Computed values

KAgPdF6 (P312) was studied in r2SCAN, where its minimum Pd–F interatomic distance equals 1.92 angstrom, its minimum Ag–F interatomic distance equals 2.41 angstrom and its minimum K–F interatomic distance equals 2.67 angstrom.

Within r2SCAN, barium hydride (P63/mmc) is found to have a bulk modulus B0 of 34 GPa.

A neutral missing N atom in Nb3Cr3N (Fd-3m) (N-rich) was studied in r2SCAN, where its E_f (unrelaxed) equals 3.80 eV and its Δμ_tot equals -0.1 Bohr magnetons.

In the lab, unstrained Ti3Pt (Pm-3n) shows a = 5.03 Å (consensus of five earlier reports). Ti3Pt (Pm-3n) (-1% biaxial strain in the (111) plane) was studied in r2SCAN, where its a-axis length equals 5.008 angstrom, its mass per unit volume equals 8.960 g/cm3, its mean nearest-neighbor separation equals 2.572 angstrom, its shortest center-to-vertex distance in the Pt coordination polyhedron equals 2.778 angstrom, its longest Pt–neighbour distance in the first coordination sphere equals 2.821 angstrom and its strain perpendicular to the (111) plane equals 1.113 %.

BaPbTeSe (P4/mmm) was studied in r2SCAN+rVV10 shifted to the HSE06 gap, where its calculated excess of the optical onset over the energy gap equals 0.30 eV, its photon energy at which the direct absorption coefficient reaches 10 μm⁻¹ equals 2.05 eV, its α_dir(589 nm) equals 15 per μm and its photovoltaic efficiency limit of a 0.5 μm film from direct optical transitions equals 22.8 %.

W3MoCu2Al10 (P4/mmm) (-0.5% biaxial strain in the (001) plane) was studied in r2SCAN (remark: doubtful: the average over energy may be far from the value at the Fermi level itself, and can even change the other way), where its N(E) within ~0.4 eV of EF equals 0.124 states/eV per atom.

Within r2SCAN, a neutral Si vacancy in Ti4GeSi7 (I212121) (site 8d at 0.16 0.25 0.62, Si-rich) is found to have an E_f (unrelaxed) of 2.41 eV and a Δμ_tot of 0.0 Bohr magnetons.

Within r2SCAN+SOC, C16H10N2O3 (P-1) is found to have a valence-band spin splitting of 0.00 meV, a valence-band spin-splitting coefficient α of 0.00 eV Å, a CB spin splitting of 0.00 meV and a conduction band spin splitting parameter αc of 0.00 eV Å.

Within r2SCAN and HSE06, Ba(O2)2 (P21/c) is found to have a vibrational frequency with the highest IR intensity of 160 cm-1, an intensity of the strongest IR band of 96.9 km/mol, a total infrared intensity of 602 km/mol and a highest LO frequency of the IR-active modes of 1216 cm-1.

Within HSE06, Sn5S6 (P-1) is found to have a calculated minimum vertical gap between the valence and conduction bands of 1.33 eV and a calculated band gap with SOC of 1.11 eV.

Within r2SCAN, BaCoRuGe2 (I-4m2) is found to have a Vzz(Ge) of 7.92 ×10²¹ V/m², an EFG asymmetry parameter η at the Ge site of 0.74, a magnitude of the Ge quadrupole coupling constant of 37.6 MHz and a position of the highest-frequency peak in the germanium NQR spectrum of 5.98 MHz.

Ca3Ni (Pnma) was studied in r2SCAN, where its G-modulus equals 11.8 GPa, its tensile modulus equals 30.1 GPa, its negative ratio of transverse to axial strain equals 0.28, its mass per unit volume equals 2.30 g/cm3, its bulk modulus of elasticity equals 22.5 GPa and its A^U equals 0.13.

Within r2SCAN, Na2Cu7O2(SeO3)4Cl4 (P-1) is found to have a net magnetization of 0.10 Bohr magnetons per atom.

CuGa2Se3Br (Cm) was studied in r2SCAN+rVV10 shifted to the HSE06 gap, where its calculated excess of the optical onset over the energy gap equals 0.30 eV, its photon energy at which the direct absorption coefficient reaches 10 μm⁻¹ equals 3.20 eV, its α_dir(589 nm) equals 1.6 per μm and its photovoltaic efficiency limit of a 0.5 μm film from direct optical transitions equals 22.8 %.

Within r2SCAN, Rb2KTcO4 (I-4) is found to have a mean atomic volume of 20.1 Å^3/atom.

SrOs2P2 (I4/mmm) was studied in r2SCAN, where its lightness (L*) equals 66, its a* equals 7, its b* coordinate in CIELAB colour space equals -2 and its CIELAB chroma equals 7.

cubic CdSe (110) on an orthorhombic GdAlO3 (001) substrate was studied in r2SCAN+rVV10, where its separation work equals 0.657 J/m², its minimum distance across the interface d_min equals 2.20 angstrom and its interface dipole potential step ΔV equals 0.489 eV.

Within r2SCAN, TlIrF6 (R-3) is found to have an effective mass of conduction electrons within the a–b plane of 8.1 m_e and an electron effective mass along the c axis of 1.8 m_e.

Within r2SCAN, BaGeOF4 (Pbcm) is found to have a vibrational frequency with the highest IR intensity of 699 cm-1, an intensity of the strongest IR band of 358 km/mol, a total infrared intensity of 2237 km/mol and a highest LO frequency of the IR-active modes of 852 cm-1.

rubidium tetraselenotungstate (Pnma) was studied in r2SCAN+rVV10 and r2SCAN, where its vibrational frequency with the highest IR intensity equals 314 cm-1, its intensity of the strongest IR band equals 164 km/mol, its total infrared intensity equals 613 km/mol and its highest LO frequency of the IR-active modes equals 330 cm-1.

Within r2SCAN+rVV10, Sn3Te (P4/mmm) is found to have a G-modulus of 29.4 GPa, a tensile modulus of 74.2 GPa, a negative ratio of transverse to axial strain of 0.26, a mass per unit volume of 6.81 g/cm3, a bulk modulus of elasticity of 51.8 GPa and an A^U of 2.9.

Ti5Nb5Sn6 (Amm2) was studied in r2SCAN, where its Sn 5p electron count per atom (filled states) equals 3.0 and its DOS-weighted average of E − EF over occupied Sn 5p states equals -3.17 eV.

Ca4Mg3FeSi8O24 (P1) was studied in r2SCAN+U shifted to the HSE06 gap, where its n(589 nm) at 38° from the a axis equals 1.70, its index of refraction at 589 nm along a principal axis tilted 47° from b equals 1.71 and its RI at 589 nm (48° from the c axis) equals 1.73.

rhombohedral Sb2Te3 (0001) on a cubic InAs (111)A substrate was studied in r2SCAN+rVV10, where its separation work equals 0.40 J/m² and its minimum distance across the interface d_min equals 3.15 angstrom.

CaFe2O4 (Pnma) (at 600 K) was studied in r2SCAN+U, where its κL equals 3.8 W/(m·K), its lattice contribution to thermal conductivity in the isotopically pure limit equals 3.8 W/(m·K), its lattice thermal conductivity including grain-boundary scattering (100 nm grains) equals 3.4 W/(m·K), its lattice thermal diffusivity equals 1.1 mm²/s, its isochoric volumetric heat capacity equals 3.64 MJ/(m³ K) and its heat-capacity-weighted anharmonic linewidth (% of frequency) equals 5.2.

Within HSE06+SOC, BaTeS2 (Imm2) is found to have an intrinsic thermopower at 900 K with a scattering rate proportional to the density of states of 628 uV/K.

Nb5Te4 (I4/m) was studied in r2SCAN, where its G-modulus equals 41.1 GPa, its tensile modulus equals 105 GPa, its negative ratio of transverse to axial strain equals 0.28, its mass per unit volume equals 8.11 g/cm3, its bulk modulus of elasticity equals 76.5 GPa and its A^U equals 1.3.

Li2Al2Te3Se (C2) was studied in r2SCAN+SOC, where its valence-band split-off energy equals 0.74 eV, its valence-band spin splitting equals 7 meV, its valence-band spin-splitting coefficient α equals 0.17 eV Å and its CB spin splitting equals 0.00 meV.

Within r2SCAN+U, MgNbMoO6 (P42nm) is found to have a formation energy per atom of -2.63 eV/atom.

A missing Al atom in CaAl2SiO6 (Cc) (site 4a at 0.01 0.41 0.52, in the growth that favours it most) was studied in r2SCAN with HSE06 band edges, where its defect formation enthalpy with the Fermi energy at midgap equals 2.68 eV.

CaNiCuGa2 (I-4m2) was studied in r2SCAN, where its Ga 4p electron count per atom (filled states) equals 2.7 and its DOS-weighted average of E − EF over occupied Ga 4p states equals -2.67 eV.

Within r2SCAN+rVV10, Ba3Al2As4 (011) (Pnma) (Ba termination above As, from the bulk band edges) is found to have a VBM depth below vacuum of 2.95 eV.